Computed values

formula  space group  system  experimental value  method  result
Ni2In-type CaH₂  -  relaxed from Cmcm  -  DFT (LDA)  computed smallest direct gap 1.895 eV
SrCaSi4  P-3m1  (11-20) surface, 3.9 Å film  -  HSEsol  computed smallest direct gap 0.526 eV
Mg₂SnSi₂O₈  C2/m, #12  cell parameters taken from Mg₂SnGe₂O₈  -  evGW0@r2SCAN  computed smallest direct gap 6.056 eV
AlNbO₄  I4₁md, #109  shear strain of +2.25% between the [001] and [100] directions  -  HSE12s  computed smallest direct gap 4.058 eV; energy relative to the unstrained cell 2.136 meV/atom; shear stress 2.998 GPa
BeCdGeS₃O  P1, #1  (010) plane strained biaxially by -2%  -  DFT-HSE06  computed smallest direct gap 3.131 eV
HfPbGe2O8  Cmmm  on the lattice of HfSnGe2O8  -  r2SCAN0  computed smallest direct gap 4.076 eV
naquite (FeSi)  -  (110) plane strained biaxially by -3%  unstrained FeSi (P213): smallest direct gap 0.08 eV (single crystal, 4.2 K, infrared reflectivity and THz spectroscopy)  HSEsol  computed smallest direct gap 1.397 eV
Ga2AlInAs3Sb  Cm  -  -  revTPSS  computed smallest direct gap 0.378 eV
C₂₈H₃₀O₂S₂  P-1, #2  -  -  DD-PBE0  computed smallest direct gap 2.606 eV
chalcopyrite ZnSnAs2  I-42d  -  band gap 0.67 eV  HSE12s  computed smallest direct gap 0.845 eV
SrCaSn2O6  P4/mmm  -  -  PBE0@PBE  computed smallest direct gap 4.901 eV
Sr₂AuAs  R3m, #160  -  -  B1WC  computed smallest direct gap 1.089 eV
GaAl₃SbAs₃  P3m1, #156  -  -  DFT-HSE06  computed smallest direct gap 0.706 eV
CdTe  R3m  -  CdTe (cubic, F-43m): band gap 1.45 eV  TASK  computed smallest direct gap 2.036 eV
InAl₂GaP₂Sb₂  Pm, #6  cell parameters taken from InAl₂GaAs₂Sb₂  -  HISS  computed smallest direct gap 0.999 eV
C₂₇H₂₂N₂O  P-1, #2  under an applied pressure of 3 GPa  -  HSE06+D3(BJ)  computed smallest direct gap 2.641 eV; hole mass (harmonic mean over directions) 1.841 m_e
In2Al3P5  R3m  -1.5% biaxial strain in the (10-10) plane  -  DFT-PBEsol  computed smallest direct gap 1.526 eV
H4PbNCl3  R3  -  -  GW (G0W0@PBE)  computed smallest direct gap 4.582 eV
Cs₂CuBiCl₆  I4/mmm, #139  cell parameters taken from Cs₂CuAuCl₆  -  DFT-HSE06  computed smallest direct gap 3.088 eV
ScCuSSe  P3m1, #156  cell parameters taken from LuCuSSe  -  DFT (LDA)  computed smallest direct gap 1.163 eV
MgTa₂S₄  Pnnm, #58  -  -  DFT-HSE06  computed smallest direct gap 1.379 eV
wurtzite BAs  P63mc  at 8 GPa  BAs (F-43m) at ambient pressure: smallest direct gap 4.12 eV (298 K, ellipsometry)  DFT-HSE06  computed smallest direct gap 3.298 eV
MgCd2S3  Immm  +4.5% shear strain between [010] and [001]  -  DFT-PBEsol  computed smallest direct gap 0.647 eV
BaSrGa₂F₁₀  Imm2, #44  -  -  SG4  computed smallest direct gap 5.066 eV
PbHg₅S₄Se₂  P3m1, #156  -  -  DFT-HSE06  computed smallest direct gap 0.305 eV
YAgSe₂  P-3m1, #164  -  -  DD-r2SCANH  computed smallest direct gap 2.544 eV
Cd₅Be₂STe₆  Cm, #8  -  -  DFT-HSE06  computed smallest direct gap 1.804 eV
cubic LaAlO₃  Pm-3m, #221  -  LaAlO3 (perovskite, R-3c): band gap 5.6 eV  PBE0  computed smallest direct gap 5.763 eV
Y₂Sc₂GaN₅  Immm, #71  cell parameters taken from Y₂Sc₂InN₅  -  RS-DDH  computed smallest direct gap 1.623 eV
HgSb₂Se₂Cl₂  C2/m, #12  under biaxial strain of +2.4% in the (001) plane, other dimensions fixed  -  evGW@r2SCAN  computed smallest direct gap 2.131 eV
GaAl6Sb4As3  R3m  -  -  DFT-PBEsol  computed smallest direct gap 0.262 eV
double perovskite Ba2ScNbO6  Fm-3m  -  -  DFT (LDA)  computed smallest direct gap 2.649 eV